DFT results

Calculations on gamma-molybdenum monocarbide (P6̄m2, hexagonal) with PBEsol yield a lattice parameter a of 2.891 angstrom, a unit-cell parameter c of 2.806 angstrom, a volumetric mass density of 8.827 g/cm3, an avg. NN distance rNN of 2.180 angstrom, a min. C–1NN distance of 2.180 angstrom and a distance from C to its farthest first-shell neighbor of 2.180 angstrom. Measurements on MoC (P-6m2) find a = 2.896 Å (γ, hexagonal) and a density of 8.774 g/cm³ (WC type, 298 K, theoretical, from lattice constants).
With MACE-MPA-0 (machine-learned potential), we obtain for Ta2VN3 (P-62m) a compression modulus of 402 GPa.
Calculations on K2ZnGe3 (P6/mmm) (no spin) with r2SCAN yield a volumetric mass density of 3.63 g/cm3 and a DOS at EF of 0.233 per eV per atom.
With r2SCAN, we obtain for Sr₂Cu₃O₄Br₂ (I4/mmm, tetragonal) a largest local moment of 0.66 μB.
Calculations on Cs₂Zr₂O₅ (P6̄m2, hexagonal) with r2SCAN yield an E_f of -2.96 eV per atom.
With HSE06@PBE, we obtain for rocksalt magnesium oxide (+1.12% shear strain between [001] and [110]) a calculated VBM–CBM gap of 6.42 eV. In the lab, unstrained MgO (Fm-3m) shows a band gap of 7.8 eV (direct).
With r2SCAN, we obtain for LiIrSi (P4/nmm, tetragonal) a volumetric mass density of 7.74 g/cm3, an E_coh of 5.11 eV per atom and a DOS at EF of 0.197 per eV per atom.
Calculations on hcp Cd (P63/mmc) (+3% shear strain between [0001] and [11-20]) with PET-OMat-S (machine-learned potential) yield a lowest optical phonon frequency at Γ (imaginary shown as negative) of 21.41 1/cm.
With PBE, we obtain for Li₃Cu (Pm3̄m, cubic) a density of states within about 0.4 eV of the Fermi energy of 0.348 states/eV per atom.
Calculations on P replacing N in 2H-aluminum nitride (1 in 18) with PBEsol yield a calculated largest Eg near the Fermi energy of 2.960 eV and a calculated gap between the highest occupied and lowest unoccupied levels of 2.960 eV. Experiment gives undoped AlN (P63mc) a band gap of 6.02 eV.
With MACE-MPA-0 (machine-learned potential), we obtain for zincite (zinc oxide) (+2.25% uniaxial strain along [0001]) a V/N of 12.5 A^3/atom. Experiment gives unstrained ZnO (P63mc) a volume of 11.90 Å³/atom (293 K, diffraction).
With r2SCAN, we obtain for cadmium orthogermanate (Pna2₁, orthorhombic) a calculated VBM–CBM gap of 1.43 eV. In experiments on Cd2GeO4 (Pnma), the optical gap is 3.15 eV (taken as an indirect transition, at an unstated temperature, from photoelectrolysis spectra).